Within r2SCAN with HSE06 band edges, Mg on Al's site in Al3O3N in R-3m (site 3a at 0 0 0) (remark: further charges may be stable) is found to have an acceptor ionization energy (0/-) of 1.31 eV and an acceptor level (0/-) below Ec of 4.54 eV.
Within r2SCAN+D3(BJ)-ATM, β-Lu2Si2O7 is found to have a cell volume per atom of 12 Å3/atom. In experiments on it, the volume is 12.51 Å³/atom (293 K, diffraction).
Within r2SCAN, Ag2HgOCl2 in Cmc21 is found to have an electron DOS mass mde of 0.47 mₑ, an effective density of states in the conduction band at 300 K of 8e+18 cm⁻³, a splitting between the lowest and second-lowest conduction bands of 2.79 eV, a hole effective mass mp* of 2.2 mₑ, a density of states effective mass of holes of 2.3 mₑ and a Nv at 300 K of 9e+19 cm⁻³.
Within HSE06, Hf3Sc4O12 in P-1, No. 2 is found to have a computed band gap of 6.0 eV.
CoLa4Si in P-1, No. 2 was studied in r2SCAN (remark: metallic, and in good metals electrons carry most of the heat), where its Pugh ratio (K/G) equals 2.69, its speed of longitudinal sound waves equals 3.03 km s⁻¹, its vt equals 1.51 km s⁻¹, its mean sound speed equals 1.69 km s⁻¹, its θ_Debye equals 163 K and its amorphous limit of the lattice thermal conductivity equals 0.35 W/m-K.
Y4O(NO3)(OH)9 in P21 was studied in r2SCAN (remark: signs depend on the cell's orientation), where its d34 coefficient equals -1.5 pC/N and its d36 coefficient equals 0.2 pC/N.
Within HSE06, HfCoNaS3 in P2_1/m, No. 11 is found to have a computed Eg^dir of 1.13 eV and a computed band-gap energy (incl. SOC) of 1.01 eV.
Ta2BaSe2S4 in Cm, No. 8 (under 1 GPa) was studied in r2SCAN, where its cell volume per atom equals 27 Å3/atom.
Within r2SCAN+rVV10, SnFeLaSrO6 in Pc, No. 7 (remark: not the ground state) is found to have a highest spin moment of any atom of 4.056 μB.
Within rev-vdW-DF2, a neutral hafnium self-interstitial (Hf_i) in VHfBr6 in P-31m, No. 162 (24 atoms/cell) is found to have a M_tot per cell of 8.939 μB and a highest spin moment of any atom of 2.338 μB.
NbTa2Ge in Cmcm, No. 63 was studied in r2SCAN, where its interband part of Im ε(ω) at a photon energy of 3 eV equals 16 and its interband part of Im ε(ω) at a photon energy of 5 eV equals 13.
C11H14N3O5P in P-1, No. 2 was studied in r2SCAN+rVV10 shifted to the HSE06 gap, where its refractive index in the long-wavelength limit equals 1.68, its high-frequency dielectric constant equals 2.82, its optical constant n at 589 nm equals 1.71, its optical anisotropy Δn in the long-wavelength limit equals 0.257, its Δn at 589 nm equals 0.284 and its constringence equals 35.
Y3HfInAlSi4 in Pm was studied in revTPSS, where its theoretical density equals 5.93 g/cc and its total density of states (TDOS) at EF equals 0.40 per eV per atom.
Within r2SCAN, GaScGeTe in P2_1/m, No. 11 (superlattice with 2/2 periodicity) is found to have a DOS near EF (about ±0.4 eV) of 0.282 states/eV per atom.
HfMn3Ba4O12 in R-3m, No. 166 (calculated at 300 K) was studied in r2SCAN+U, where its κph equals 5.3 W/m-K, its lattice thermal conductivity κ_pure of isotopically pure material equals 5.3 W/m-K, its lattice thermal conductivity including grain-boundary scattering (100 nm grains) equals 3.7 W/m-K, its lattice thermal diffusivity equals 2.2 mm²/s, its volumetric specific heat at constant volume equals 2.46 MJ/(m³ K) and its heat-capacity-weighted anharmonic linewidth-to-frequency ratio in percent equals 1.3.
Within r2SCAN+rVV10 with HSE06 band edges, Fm-3m CaO (100) grown on Pna2_1 CdP2 (100) is found to have a VBO (film − the substrate) of -1.08 eV and a CBO (film − the substrate) of 2.11 eV.